Computed values

compound	space group	theory	volume per atom [Å^3/atom]	expt.
calcium carbonate (CaCO3)	P321	HSE06	12.5	CaCO3 (R-3c): volume 12.27 Å³/atom (diffraction)
TiLiKO3	Cmcm	HSE06	12.6	-
A15 AuTa3	-	PET-OMat-S (machine-learned potential)	17.9	volume 17.78 Å³/atom (diffraction)
CrSrTe2	Cmcm	r²SCAN+rVV10	31.8	-